Laboratory data

compound & method & cell volume [Å³] \\
\hline
RbCdF3 (cubic perovskite, Pm-3m, 5 atoms per cell, x-ray diffraction) & experiment & 85.07 \\
Lu4CoB13 (P4/mnc, 36 atoms per cell, diffraction) & experiment & 382.1 \\
Sb2V (CuAl2 type, I4/mcm, Z = 4) & experiment & 241.5 \\
Pt (fcc (A1), Fm-3m, 4 atoms per cell) & experiment & 59.87 \\